{"formula": "Fe2CoPd2Ni", "sg": "Amm2, No. 38", "xc": "PBE", "mean atomic volume [Å³ per atom]": 12.9}
{"formula": "Si", "xc": "PET-OMAD-S (machine-learned potential)", "Poisson's ratio νH in the Hill approximation": 0.258, "speed of sound (longitudinal, polycrystalline) [km s⁻¹]": 8.176, "polycrystalline transverse sound velocity [km s⁻¹]": 4.671, "elastic-constant Debye temperature TD [K]": 568.8, "measured": "Poisson's ratio 0.28 (298 K), longitudinal speed of sound 8430 m/s, transverse speed of sound 5845 m/s (diamond, 298 K), Debye temperature 640 K (diamond, 300 K)"}
{"formula": "as-grown Ge:Ga (Ga concentration 10^19.63 cm⁻³, growth at 850 °C)", "xc": "VASP (PBEsol with hybrid band edges)", "log₁₀ of the free-hole density nh in cm⁻³": 19.63, "acceptor ionisation energy [eV]": 0.00817, "solute supersaturation Δμ [eV]": -0.610}
{"formula": "GaAlSb2", "sg": "P-4m2", "case": "+0.75% biaxial strain in the (001) plane", "xc": "PBE0", "calculated band gap [eV]": 1.55}
{"formula": "K6CdTe4", "sg": "P63mc, No. 186", "xc": "r2SCAN", "lowest principal piezoelectric d coefficient (E ∥ polar axis) [pC/N]": -12.9, "max. thickness-shear k² [%]": 12.1, "largest thin-film transverse piezoelectric coefficient e31,f [C/m²]": 0.37, "highest thin-film figure of merit for energy harvesting (e31,f²/ε) [GPa]": 1.8}
{"formula": "α-TeO2", "sg": "P41212, No. 92", "xc": "PBE", "mean atomic volume [Å³ per atom]": 15.9, "measured": "volume 14.70 Å³/atom (diffraction)"}
{"formula": "LuFe3Co2", "sg": "P6/mmm, No. 191", "xc": "r2SCAN", "mean atomic volume [Å³ per atom]": 14.0}
{"formula": "YPd2Sn", "sg": "Fm-3m", "xc": "r2SCAN", "density [g/cc]": 9.07, "energy relative to the most stable decomposition products [meV per atom]": 27, "cohesive energy Ec [eV atom⁻¹]": 4.78, "density of states at the Fermi level [per eV per atom]": 0.46}
{"formula": "ordered Ge1.5Si1.5N4", "sg": "C2, No. 5", "case": "under uniaxial strain of +2.4% in the [001] direction, other dimensions fixed", "xc": "PBEsol", "static dielectric constant ε0": 10.7}
{"formula": "LiCdIn", "sg": "Pmma, No. 51", "xc": "r2SCAN, for the best-conducting or the mean polarisation", "lowest plasmon energy ħω_p (highest-conductivity or averaged polarization) [eV]": 10.01}
{"formula": "La2C2I", "sg": "P-1, No. 2", "xc": "r2SCAN, from the Fermi surface", "average plasma frequency [eV]": 3.21}
{"formula": "KLaTi2S6", "sg": "C2/m", "xc": "r2SCAN", "mean atomic volume [Å³ per atom]": 28.2}
{"formula": "C", "sg": "Fd-3m", "xc": "GFN1-xTB (tight binding)", "electron effective mass m* [m0]": 0.37, "measured": "electron mass 0.386 m_e (diamond, single crystal, conductivity, time-resolved cyclotron resonance)"}
{"formula": "InZrSe2", "sg": "P-3m1, No. 164", "xc": "r2SCAN", "net magnetization [μ_B/atom]": 0.00}
{"formula": "ZrPdCuIn", "sg": "F-43m", "xc": "r2SCAN", "modulus of rigidity [GPa]": 44, "elastic modulus (E) [GPa]": 119}
{"formula": "ordered Cd0.5Hg0.5Br2", "sg": "P-4m2, No. 115", "case": "(001)-plane biaxial strain: +1.5%", "xc": "PBE+D3(BJ)", "elastic strain energy [meV per atom]": 0.721, "average in-plane stress (σxx + σyy)/2 (tensile > 0) [GPa]": 0.246}